| compound | space group | case | functional | result | experiment |
|---|---|---|---|---|---|
| Ba$_2$IrPtZn$_6$ | Fm$\bar{3}$m | 193Ir nuclear gamma resonance (NGR) spectrum | r²SCAN | Ir isomer shift δ (vs. Ir metal) 0.48 mm/s; ΔE$_Q$(Ir) 0.00 mm/s | - |
| gamma-triphosphorus pentanitride | - | conduction-band electrons | r2SCAN + SOC | peak τ-scaled power factor σS²/τ at 300 K 13 ×10¹⁰ W/(m K² s); peak τ-scaled power factor σS²/τ at 600 K 24 ×10¹⁰ W/(m K² s); peak τ-scaled power factor σS²/τ at 900 K 34 ×10¹⁰ W/(m K² s) | - |
| Fr$_4$Au$_4$Se$_3$S | Imm2 | - | GGA-PBEsol | average volume per atom 36.2 Å³/atom | - |
| Ca$_2$Pd$_2$Zn | Immm | shear strain of +5.4% between the [010] and [100] directions | BLYP | electronic DOS in a window of about ±0.2 eV centered on the Fermi energy 0.413 states/eV per atom; elastic strain energy 5.903 meV atom⁻¹; shearing stress 1.740 GPa | - |
| PdNpCl$_6$ | C2/m | - | r2SCAN+rVV10 shifted to the HSE06 gap | long-wavelength refractive index 2.03; high-frequency relative permittivity 4.10; n(589 nm) 2.15; Δn (long-wavelength limit) 0.109; birefringence at 589 nm 0.154; energy at which direct absorption first reaches 1 per micrometre 2.72 eV | - |
| CuAs$_2$F$_8$ | C2/m | - | HSE | computed E$_g$ 4.33 eV | - |
| Sr$_2$NiScPO$_3$ | P4/nmm | (100) surface, Sr$_2$NiScPO$_3$ termination above Sr$_2$NiScPO$_3$ | r²SCAN | surface energy σ 0.91 J/m^2 | - |
| CdGaF5·7H2O | P-1 | - | r2SCAN+rVV10 | E above hull 0.0 meV atom⁻¹; E$_{coh}$ 3.70 eV atom⁻¹; density 2.72 g/cc | CdGaF5(H2O)7 (phase not stated): density 2.79 g/cm³ (298 K) |
| K2NiF4-type barium orthoplumbate | - | - | r²SCAN | 11 component of the elastic stiffness tensor in Voigt notation 170 GPa; 12 component of the elastic stiffness tensor in Voigt notation 42.2 GPa; 13 component of the elastic stiffness tensor in Voigt notation 67.5 GPa; 33 component of the elastic stiffness tensor in Voigt notation 189 GPa; 44 component of the elastic stiffness tensor in Voigt notation 40.3 GPa; 66 component of the elastic stiffness tensor in Voigt notation 44.2 GPa | - |
| TiNiRhGe | I-4m2 | - | r²SCAN | mean Ti Bader volume 9.2 Å3; mean Ni Bader volume 12.3 Å3; mean Rh Bader volume 17.2 Å3; mean Ge Bader volume 14.8 Å3 | - |
| KSnSb | P63mc | - | r2SCAN+rVV10 | average volume per atom 35.9 Å³/atom | volume 35.89 Å³/atom (diffraction) |
| Ni2In-type rubidium sulfide | - | - | r2SCAN and r2SCAN+rVV10 | high-frequency relative permittivity 3.52; ε$_0$ − ε$_∞$ 10.2; RI 1.88; birefringence δ 0.045; reflectance in the transparent region below the gap 0.093; clamped-ion polarisability 10.4 Å³ per formula unit | - |